At the OFR2 level, Cd<sub>Mg</sub> in MgPt<sub>5</sub>As (P4/mmm) (1 of 4 replaced) shows a ΔE<sub>sub</sub> of 1.68 eV.
According to r2SCAN with HSE06 band edges, P<sub>Si</sub> in β-distrontium silicate (at the chemical potential limit most favorable to the defect) (remark: further charges may be stable) has an E<sub>form</sub> at the VBM (q = +1) of -3.91 eV and an E<sub>form</sub> at the VBM (q = -1) of 6.37 eV.
According to DFT-HSE06, C<sub>8</sub>H<sub>10</sub>F<sub>3</sub>N<sub>3</sub>O<sub>4</sub> (P1) has a theoretical band gap of 5.70 eV.
At the r2SCAN+rVV10 level, CsCdNpSe3 (Cmcm) shows a formation energy relative to the convex hull of 0.0 meV atom⁻¹, a cohesive energy of 3.98 eV atom⁻¹, a crystal density of 6.16 g/cc and a spin-orbit-corrected formation energy per atom of -1.423 eV atom⁻¹.
According to r2SCAN+rVV10, anti-ThCr2Si2-type La<sub>2</sub>BiO<sub>2</sub> has a formation enthalpy of -2.96 eV atom⁻¹.
According to DFT-HSE06, beta-cadmium diphosphide has a theoretical smallest valence-to-conduction band separation at the same k-point of 2.31 eV. As measured, it has a band gap of 2.02 eV (single crystal, 293 K).
At the DFT-r2SCAN level, InGa2B2N5 (P1) shows a mixing enthalpy with respect to Cm InGa<sub>4</sub>N<sub>5</sub> and Cm InB<sub>4</sub>N<sub>5</sub> of 99.22 meV atom⁻¹.
At the DFT-r2SCAN level, MoSBr (F-43m) shows a first moment of the normalized molybdenum partial phonon density of states of 235 cm^-1, a first moment of the normalized sulfur partial phonon density of states of 325 cm^-1 and a first moment of the normalized bromine partial phonon density of states of 134 cm^-1.
According to DFT-r2SCAN, RbKU<sub>2</sub>O<sub>6</sub> (Fm-3m) has a K<sub>0</sub> of 145 GPa.
At the r2SCAN+rVV10 level, SrSeS<sub>2</sub> (C2/c) shows a hole mass 3° off [10−1] of 1.5 m0, a hole mass along the b-axis of 1.8 m0 and a hole mass 4° off [101] of 4.2 m0.
According to r2SCAN+D3(BJ), a 2D slab of ThNAt (P4/nmm) (1 monolayer) has an electron effective mass m* of 0.56 m0.
According to r2SCAN+SOC, CB electrons in Rb<sub>2</sub>Si<sub>4</sub>O<sub>9</sub> (P6<sub>3</sub>/m) has a (S²σ/τ)_max at T = 300 K of 2.8 ×10¹⁰ W/(m K² s), a (S²σ/τ)_max at T = 600 K of 7.6 ×10¹⁰ W/(m K² s) and a (S²σ/τ)_max at T = 900 K of 14 ×10¹⁰ W/(m K² s).
According to DFT-r2SCAN, SrInGa<sub>3</sub> (Cmcm) has a plasma frequency of 4.32 eV, a root-mean-square Fermi velocity of 7.47 ×10⁵ m/s, an electrical resistivity times electron MFP of 21.1 ×10⁻¹⁶ Ω m², an ω<sub>p</sub>,min of 2.33 eV, a largest principal plasma frequency of 5.05 eV and a best-axis ρλ of 15.7 ×10⁻¹⁶ Ω m².
At the DFT-PBEsol level, CsBaBi (P4/nmm) (pressure: 3 GPa) shows a theoretical band gap of 0.60 eV.
At the r2SCAN+rVV10 level, C6H14N4O8S2 (Cc) shows an electron effective mass m* of 22.00 m0.
According to r2SCAN+rVV10, trigonal nickel ditelluride (0001) on top of hexagonal tungsten diselenide (0001) has a shortest nearest-neighbor distance across the interface of 3.65 Å and an interface dipole potential of 0.10 eV.